| crystal | symmetry | observed | theory | absolute Raman efficiency of the dominant line above 50 cm⁻¹ at the HSE06 level [10⁻⁹ per cm and steradian] | HSE06-calculated total Raman efficiency S_tot for shifts above 50 cm⁻¹ without LO lines [10⁻⁹ per cm and steradian] | area of the most intense Raman band as a percentage of the total spectral area (HSE06) [%] | maximum phonon frequency ω_max at Γ (HSE06, no NAC) [1/cm] |
|---|---|---|---|---|---|---|---|
| GeSe (germanium selenide) | Cmc2₁ | GeSe (gamma, hexagonal layered, P63mc): highest zone-centre phonon = 269 cm⁻¹ (Raman spectroscopy) | HSE06+D3 | 18789.4 | 70866.5 | 27 | 219 |